formula  symmetry  case  method  remark  result  observed
lithium hydride (LiH)  No. 225  -  GGA-PBEsol  doubtful  mean linear thermal expansion coefficient at 300 K 27.61 10⁻⁶/K; mean Grüneisen parameter at 300 K 1.096; heat capacity at constant pressure at 300 K 27.40 J/(mol K); entropy at 298.15 K 17.974 J/(mol K)  linear thermal expansion coefficient 42 10⁻⁶/K (298 K, X-ray lattice constant), heat capacity 27.9 J/(mol K) (298.15 K), standard entropy 20 J/(mol K) (298.15 K, evaluated compilation)
ordered TaAs0.25P0.75  No. 5  -  GGA-PBEsol  -  mean linear thermal expansion coefficient at 300 K 5.256 10⁻⁶/K; mean Grüneisen parameter at 300 K 1.442; heat capacity at constant pressure at 300 K 44.26 J/(mol K); entropy at 298.15 K 51.52 J/(mol K)  -
LaSn2Pb intermetallic  No. 123  -  GGA-PBEsol  -  mean linear thermal expansion coefficient at 300 K 17.14 10⁻⁶/K; mean Grüneisen parameter at 300 K 2.048; heat capacity at constant pressure at 300 K 103.20 J/(mol K); entropy at 298.15 K 199.72 J/(mol K)  -
hcp magnesium (Mg)  -  -  PET-OMAD-S (machine-learned potential)  -  mean linear thermal expansion coefficient at 300 K 25.84 10⁻⁶/K; mean Grüneisen parameter at 300 K 1.581; heat capacity at constant pressure at 300 K 24.35 J/(mol K); entropy at 298.15 K 31.41 J/(mol K)  linear thermal expansion coefficient 26 10⁻⁶/K (hcp, 273 to 373 K), Grüneisen parameter 1.46 (at normal volume (V/V0 = 1)), heat capacity 24.9 J/(mol K) (293 to 324 K, mean over temperature range), standard entropy 32.69 J/(mol K) (298 K)
rock salt lead telluride (PbTe)  No. 225  -  GGA-PBEsol  -  mean linear thermal expansion coefficient at 300 K 18.08 10⁻⁶/K; mean Grüneisen parameter at 300 K 1.992; heat capacity at constant pressure at 300 K 50.96 J/(mol K); entropy at 298.15 K 108.40 J/(mol K)  linear thermal expansion coefficient 19.8 10⁻⁶/K (cubic, 300 K), Grüneisen parameter 2.03 (rocksalt, X-ray diffraction), heat capacity 50.6 J/(mol K) (single crystal), standard entropy 110 J/(mol K) (298 K)
bcc chromium (Cr)  -  at 4 GPa  PET-OMAD-S (machine-learned potential)  -  mean linear thermal expansion coefficient at 300 K 8.374 10⁻⁶/K; mean Grüneisen parameter at 300 K 1.991; heat capacity at constant pressure at 300 K 22.32 J/(mol K); entropy at 298.15 K 22.30 J/(mol K)  Cr (Im-3m) at ambient pressure: linear thermal expansion coefficient 4.9 10⁻⁶/K (298 K, CRC Handbook value), Grüneisen parameter 0.9; Cr (bcc, Im-3m) at ambient pressure: heat capacity 23.35 J/(mol K), standard entropy 23.6 J/(mol K) (298 K)
ordered TlBiTe1.5Se0.5  No. 8  -  PET-OMAD-S (machine-learned potential)  -  mean linear thermal expansion coefficient at 300 K 20.69 10⁻⁶/K; mean Grüneisen parameter at 300 K 1.543; heat capacity at constant pressure at 300 K 101.48 J/(mol K); entropy at 298.15 K 219.80 J/(mol K)  -
niobium carbide (NbC)  No. 194  -  GGA-PBEsol  -  mean linear thermal expansion coefficient at 300 K 5.377 10⁻⁶/K; thermal expansion coefficient across the c axis at 300 K 4.838 10⁻⁶/K; thermal expansion coefficient along the c axis at 300 K 6.455 10⁻⁶/K; mean Grüneisen parameter at 300 K 1.803; heat capacity at constant pressure at 300 K 37.66 J/(mol K); entropy at 298.15 K 35.06 J/(mol K)  NbC (B1 (NaCl), Fm-3m): linear thermal expansion coefficient 6.6 10⁻⁶/K (MC_x); NbC (B1, Fm-3m): heat capacity 36.8 J/(mol K); NbC (Fm-3m): linear thermal expansion coefficient 6.5 10⁻⁶/K (298 K), standard entropy 34.98 J/(mol K) (single crystal, 298 K)
rock salt zinc oxide (ZnO)  No. 225  -  PET-OMAD-S (machine-learned potential)  -  mean linear thermal expansion coefficient at 300 K 18.08 10⁻⁶/K; mean Grüneisen parameter at 300 K 2.602; heat capacity at constant pressure at 300 K 45.06 J/(mol K); entropy at 298.15 K 48.34 J/(mol K)  ZnO (Fm-3m): linear thermal expansion coefficient 15.9 10⁻⁶/K (nanostructure, 298 K, X-ray powder diffraction); ZnO (hexagonal, P63mc): heat capacity 40.2 J/(mol K) (single crystal); ZnO (zincite, P63mc): Grüneisen parameter 0.814 (298 K), standard entropy 43.64 J/(mol K) (298 K)
ordered RbI0.25Cl0.75  No. 221  -  PET-OMAD-S (machine-learned potential)  -  mean linear thermal expansion coefficient at 300 K 44.90 10⁻⁶/K; mean Grüneisen parameter at 300 K 1.807; heat capacity at constant pressure at 300 K 52.88 J/(mol K); entropy at 298.15 K 106.36 J/(mol K)  -
smithsonite (zinc carbonate) (ZnCO3)  No. 167  -  PET-OMAD-S (machine-learned potential)  -  mean linear thermal expansion coefficient at 300 K 9.637 10⁻⁶/K; mean Grüneisen parameter at 300 K 1.261; heat capacity at constant pressure at 300 K 79.95 J/(mol K); entropy at 298.15 K 81.55 J/(mol K)  linear thermal expansion coefficient 23.51 10⁻⁶/K (calcite type, along c, 298 K), heat capacity 79.7 J/(mol K) (298 K), standard entropy 82.4 J/(mol K) (smithsonite, 298 K)
rock salt potassium chloride (KCl)  -  -  DFT-LDA  -  mean linear thermal expansion coefficient at 300 K 29.80 10⁻⁶/K; mean Grüneisen parameter at 300 K 1.533; heat capacity at constant pressure at 300 K 50.20 J/(mol K); entropy at 298.15 K 78.08 J/(mol K)  linear thermal expansion coefficient 36 10⁻⁶/K (293 to 333 K), Grüneisen parameter 1.6 (298 K, thermal expansion), heat capacity 51.3 J/(mol K) (298.15 K, evaluated compilation), standard entropy 19.75 cal/(mol K) (298 K)